Simulation summary

- Ta3NbC2 [P3m1]: GGA-PBEsol B0 262 GPa
- TiSiC2 [P-4m2]: PET-MAD-S 1.6 (machine-learned potential) B0 190 GPa
- AuTaO₄ [C2/c]: r²SCAN B0 67 GPa
- EuOs₂As₂ [I4/mmm]: r²SCAN B0 80 GPa
- B1 TiC: GGA-PBEsol B0 267 GPa [experiment: bulk modulus = 242 GPa (cubic, polycrystal, 293 K)]
- NaScS₂ [R-3m]: r²SCAN B0 57 GPa
- CdP₂O₆ [P-31m]: GGA-PBEsol B0 180 GPa
- ScGaAl₂N₄ [I-4]: PET-OMat-S (machine-learned potential) B0 166 GPa
- rock-salt ZrN [Fm-3m]: revTPSS B0 261 GPa [experiment: bulk modulus = 248 GPa]
- BaMg₃S₄ [Pm-3m]: GGA-PBEsol B0 62 GPa
- A15 Mo₃Pt [Pm-3n]: GGA-PBEsol B0 292 GPa
- alpha-BeSO₄, (001)-plane biaxial strain: +2%: GGA-PBEsol B0 30 GPa
- ZrOs [Pm-3m]: PET-MAD-S 1.6 (machine-learned potential) B0 174 GPa
- NaVTeO6 [P3]: r²SCAN B0 65 GPa
- Ge₂SiO₆ [P2/m]: r2SCAN+rVV10 B0 93 GPa
- TiW₃Al₂C₂ [P3m1]: r²SCAN B0 201 GPa
- YSc₃Ni₄Bi₄ [P-43m]: GGA-PBEsol B0 97 GPa
- rock-salt KCl, 2 GPa: PET-OMAD-S (machine-learned potential) B0 28 GPa [experiment: KCl (Fm-3m) at ambient pressure: bulk modulus = 17.4 GPa (ultrasonic)]
- SrMgGe [P-6m2]: PET-OMat-S (machine-learned potential) B0 32 GPa
- NbMo₃ [Cmmm]: PET-MAD-S 1.6 (machine-learned potential) B0 165 GPa
- BiPTa₂O₄Se₄ [Cm]: MACE-MPA-0 (machine-learned potential) B0 25 GPa
- CdSe [Cmc2₁]: PET-OMAD-S (machine-learned potential) B0 51 GPa [experiment: CdSe (wurtzite, P63mc): bulk modulus = 53 GPa]
- zinc-blende ZnS [F-43m]: LDA B0 86 GPa [experiment: bulk modulus = 75 GPa (zincblende)]
- Ga₂AlPAs₂ [I-4m2]: PET-OMat-S (machine-learned potential) B0 66 GPa
- Sn₂GeSi [P-4m2], uniaxial strain ∥ [001]: +2%: GGA-PBEsol B0 54 GPa
- YNb₃N₄ [R-3m]: r²SCAN B0 279 GPa
- HoOsBeB [P2₁2₁2₁]: GGA-PBE B0 171 GPa
- β-cristobalite SiO₂ [I-42d]: GGA-PBEsol B0 23 GPa [experiment: SiO2 (amorphous, fused quartz): bulk modulus = 36.9 GPa (293 K)]
- CdTiTeO6 [P6322]: r²SCAN B0 129 GPa
- Si4As2Te3 [P-3]: r2SCAN+rVV10 B0 20 GPa
- GaAlP₂ [P-4m2]: PET-OMAD-S (machine-learned potential) B0 80 GPa
- rock-salt BaS: GGA-PBEsol B0 47 GPa [experiment: bulk modulus = 55.1 GPa (diamond-anvil powder XRD)]